Simulation summary

K2CdSiSe4 (space group #29) by r²SCAN+rVV10 → shear modulus 12 GPa, Young's modulus 30 GPa
Zr5Zn2C3 (space group #166) by r2SCAN → elastic constant C33 194.3 GPa, elastic constant C44 40.71 GPa, Poisson's ratio (Hill average) 0.278, longitudinal speed of sound in a polycrystal 5.812 km/s, transverse speed of sound in a polycrystal 3.222 km/s, elastic Debye temperature 421.2 K
Ra2CeS4 (space group #55) by r²SCAN+rVV10 → mean Bader charge (Ra) 1.51 e, mean Bader charge (Ce) 1.99 e, mean Bader charge (S) -1.25 e
AgCuS (space group #63), n-type conduction by HSE06 with spin–orbit coupling → highest power factor over relaxation time (600 K) 57 ×10¹⁰ W/(m K² s), highest power factor over relaxation time (900 K) 90 ×10¹⁰ W/(m K² s)
MgMnAuTe6 (space group #29) by r2SCAN → computed band gap 0.00 eV
Ca6TeSe5 (space group #12), n-type conduction by HSE06 with spin–orbit coupling → Seebeck coefficient at 600 K (doping 1e+18 per cm³) -576 μV/K, Seebeck coefficient at 600 K (doping 1e+19 per cm³) -379 μV/K, Seebeck coefficient at 600 K (doping 1e+20 per cm³) -190 μV/K, Seebeck coefficient at 600 K (doping 1e+21 per cm³) -53 μV/K
NiRhPtZn (space group F-43m) by r2SCAN → cohesive energy with spin-orbit coupling 4.38 eV/atom
Zr2VZn (space group #123), lattice fixed to that of Ti2VZn by PBEsol → resistivity times mean free path, ρλ (in the basal plane) 6.344 10⁻¹⁶ Ω m², resistivity times mean free path, ρλ (along c) 10.21 10⁻¹⁶ Ω m²
alpha-PbO (space group #129), -1% strain applied along the [110] axis by HSE06 → computed smallest direct gap 3.237 eV [expt.: unstrained PbO (P4/nmm): smallest direct gap = 2.84 eV (300 K, optical absorption)]
Hg5Se4Te (space group #71) by PET-OMat-S (machine-learned potential) → formation energy -0.03 eV per atom
NpGeI6 (space group C2/m) by r²SCAN+rVV10 → sizes of spin moments (with spin-orbit coupling, Np) 3.01 μB
Co(NO3)2·2H2O (space group #14) by HSE06 → computed least direct gap 4.40 eV